First-principles data

Ta2Mn3Al [P4/mmm], -3.6% biaxial strain in the (110) plane by PBEsol+DMFT -> Sommerfeld constant 25.482 mJ/(mol K²)
LaPd3Si [P4mm] by r2SCAN meta-GGA -> energy above the convex hull 0.0 meV per atom, E_coh 5.09 eV atom⁻¹, N(EF) 0.55 per eV per atom, bare electronic specific heat coefficient γ 6.45 mJ/(mol K²), density 8.58 g/cm^3
Hf5In3 [P4/mmm] by r2SCAN meta-GGA -> energy above the convex hull 0.0 meV per atom, E_coh 5.11 eV atom⁻¹, N(EF) 0.77 per eV per atom, bare electronic specific heat coefficient γ 14.64 mJ/(mol K²), density 11.75 g/cm^3, formation energy with SOC -0.233 eV atom⁻¹
Bi2MnTi4 [I4/mcm], double counting: fixed, kelvin: 600 by r2SCAN+DMFT at 600 K with a fixed double counting, paramagnetic -> computed paramagnetic-phase band gap from dynamical mean-field theory 0.0 eV, DMFT mass renormalization 1.33, DMFT electronic specific heat coefficient per formula unit 27.6 mJ/(mol K²), largest long-lived local moment along one axis in paramagnetic DMFT 0.41 μ_B, max. local √⟨m_z²⟩ (DMFT) 2.03 μ_B; vs measured: Bi2MnTi4 (I4/mcm): band gap 0 eV (a metal, no gap), Sommerfeld coefficient 56.98 mJ/(mol K²) (above the magnetic order at 1.9 K, from 10 to 18 K, from the heat capacity, on a single crystal)
C2NbV [R-3m] by PBEsol+DMFT -> Sommerfeld constant 4.668 mJ/(mol K²)
Au3Pt [P-6m2] by r2SCAN meta-GGA -> energy above the convex hull 26 meV per atom, E_coh 3.96 eV atom⁻¹, N(EF) 0.37 per eV per atom, bare electronic specific heat coefficient γ 3.52 mJ/(mol K²), density 19.27 g/cm^3, formation energy with SOC 0.023 eV atom⁻¹
BaEu2O5Pt [P-4b2] by r2SCAN meta-GGA -> constant-volume heat capacity at 50 K 53.1 J/(mol K), constant-volume heat capacity at 100 K 112.5 J/(mol K), constant-volume heat capacity at 200 K 169.2 J/(mol K), constant-volume heat capacity at 298 K 192.6 J/(mol K), constant-volume heat capacity at 600 K 215.1 J/(mol K), constant-volume heat capacity at 1000 K 220.5 J/(mol K)
AgMg6Zn [I4/mmm] by r2SCAN meta-GGA -> energy above the convex hull 42 meV per atom, E_coh 1.88 eV atom⁻¹, N(EF) 0.30 per eV per atom, bare electronic specific heat coefficient γ 5.68 mJ/(mol K²), density 3.30 g/cm^3